Calculated properties

formula & space group & case & theory & result & measured \\
\hline
Au$_{7}$Ga$_{3}$ & P6$_{3}$mc & - & DFT (r2SCAN) & density of states at the Fermi energy including spin-orbit interaction 0.29 per eV per atom & - \\
In$_{3}$AlP$_{3}$N & Pmm2 & - & hybrid DFT (HSE06) & lowest zone-centre optic mode frequency (negative when imaginary) 61.44 cm⁻¹ & - \\
V5Mo4Cr2 & P-1 & - & DFT (r2SCAN) & mean Bader charge on vanadium atoms 0.39 e; mean Bader charge on molybdenum atoms -0.44 e; mean Bader charge on chromium atoms -0.09 e & - \\
ordered Sr$_{0.5}$Ca$_{0.5}$O & I4$_{1}$/amd & - & DFT (r2SCAN) & lowest zone-centre optic mode frequency (negative when imaginary) 142.9 cm⁻¹; isotropic average of the lattice thermal conductivity tensor at 300 K 7.756 W/(m·K); in-plane (⊥ c) lattice thermal conductivity at 300 K 7.720 W/(m·K); phonon thermal conductivity along the c-axis at 300 K 7.826 W/(m·K); average κ$_{L}$ at 300 K (isotopically pure) 7.782 W/(m·K) & - \\
ordered Mg$_{0.5}$Hg$_{0.5}$O & C2/c & at 300 K & DFT (r2SCAN) & median mean free path (MFP) of heat-conducting phonons 29 nm; median phonon group velocity (heat-carrying modes) 2.6 km s⁻¹; median relaxation time of heat-carrying phonons 14 ps & - \\
Rb2Ag2PuS4 & C2/m & - & r2SCAN+rVV10 & b-axis hole mass m$_{h}$,b 0.86 m_e; a-axis hole effective mass 3.5 m_e & - \\
cubic Y$_{2}$O$_{3}$ & Ia$\bar{3}$ & - & PBE+D3 & G$_{iso}$ 62.8 GPa; E$_{iso}$ 164 GPa; ν (polycrystalline) 0.309; elastic stiffness constant C$_{11}$ 213 GPa; elastic stiffness constant C$_{12}$ 108 GPa; elastic stiffness constant C$_{13}$ 108 GPa & shear modulus = 65.5 GPa (cubic, polycrystal, 298 K, resonance), Young's modulus = 173 GPa (cubic), Poisson's ratio = 0.3, C11 = 223.6 GPa (single crystal, 295 K, Brillouin spectroscopy), C12 = 101 GPa (cubic, single crystal, 298 K) \\
Y5RuPt2 & Pbam & - & DFT (r2SCAN) & ε$_{2}$^inter(3 eV) 12; ε$_{2}$^inter(5 eV) 7.8 & - \\
C15H14N2O & P-1 & - & r2SCAN+rVV10 & bulk modulus 13 GPa & - \\
MoFe$_{4}$Ru & F$\bar{4}$3m & - & DFT (r2SCAN) & mean Bader basin volume V$_{Bader}$ of Mo 14.8 Å^3; mean Bader basin volume V$_{Bader}$ of Fe 11.0 Å^3; mean Bader basin volume V$_{Bader}$ of Ru 16.8 Å^3 & - \\
I41md NbAs(001) on Im-3m Ta(110) & - & - & r2SCAN+rVV10 & minimum distance across the interface d$_{min}$ 2.57 Å & - \\
Zr$_{9}$Mo$_{4}$O$_{3}$ & P6$_{3}$/mmc & - & DFT (r2SCAN) & density ρ 7.55 g/cm3; energy relative to the most stable decomposition products -3 meV/atom; E$_{coh}$ per atom 6.32 eV/atom; D(E$_{F}$) 0.62 per eV per atom & - \\
TiV$_{2}$CN$_{2}$ & I4mm & - & DFT-PBEsol & in-plane ρλ product 5.049 10⁻¹⁶ Ω m²; ρ$_{0λ}$ along c 30.78 10⁻¹⁶ Ω m²; polycrystalline Poisson's ratio ν (Hill average) 0.241; polycrystalline longitudinal sound velocity 9.830 km s⁻¹; polycrystalline transverse sound velocity 5.741 km s⁻¹; Θ$_{D}$ (elastic) 916.0 K & - \\
Ba$_{2}$SnTe$_{2}$S$_{2}$ & P2$_{1}$/m & - & r2SCAN+rVV10 & square root of the a-axis mean-square displacement of Te at 298 K 0.136 Å; rms displacement of Te along the b axis at 298 K 0.170 Å; rms vibrational amplitude of tellurium in the c direction at 298 K 0.116 Å; square root of the a-axis mean-square displacement of S at 298 K 0.123 Å; rms displacement of S along the b axis at 298 K 0.108 Å; rms vibrational amplitude of sulfur in the c direction at 298 K 0.123 Å & - \\
KCoO$_{2}$ & I$\bar{4}$2d & - & r2SCAN+U & in-plane electron effective mass m*$_{ab}$ 2.3 m_e; conduction-band effective mass along c 2.1 m_e & - \\
Ge$_{5}$SSe$_{2}$Te$_{2}$ & R3m & - & DFT-PBEsol & lowest zone-centre optic mode frequency (negative when imaginary) -92.66 cm⁻¹ & - \\